{"compound": "Sr2Zr3O8", "space_group": "C2/m", "system": "H substituting for O (site 1 of 3), 1 in 16", "method": "DD-r2SCANH", "calculated widest band gap in the vicinity of the Fermi level [eV]": 4.553, "calculated energy gap between occupied and unoccupied states [eV]": 1.950, "total magnetic moment per cell [μ_B]": 1, "largest on-site spin moment [μ_B]": 0.242}
{"compound": "CuInTe2", "space_group": "I-42d", "system": "S substituting for Te, 1 in 16", "lab value": "undoped CuInTe2 (I-42d): band gap = 1.0 eV", "method": "DFT-HSE06", "calculated widest band gap in the vicinity of the Fermi level [eV]": 0.995, "calculated energy gap between occupied and unoccupied states [eV]": 0.995}
{"compound": "Pb₄Sn₃S₄Se₃", "space_group": "Cm, no. 8", "method": "DFT-HSE06", "remark": "doubtful: the cells may differ in a second way, such as a distortion that only some of them made, so their differences needn't come from the stated change", "calculated widest band gap in the vicinity of the Fermi level [eV]": 0.294, "calculated energy gap between occupied and unoccupied states [eV]": 0.294}
{"compound": "Na₂TlSbI₆", "space_group": "R3, no. 146", "system": "Ag(Na) (site 1 of 2), substituted fraction x = 1/8", "method": "DFT-HSE06", "calculated widest band gap in the vicinity of the Fermi level [eV]": 2.514, "calculated energy gap between occupied and unoccupied states [eV]": 2.514}
{"compound": "enargite-type Cu₃PS₄", "method": "DFT (LDA)", "calculated widest band gap in the vicinity of the Fermi level [eV]": 0.986, "calculated energy gap between occupied and unoccupied states [eV]": 0.986}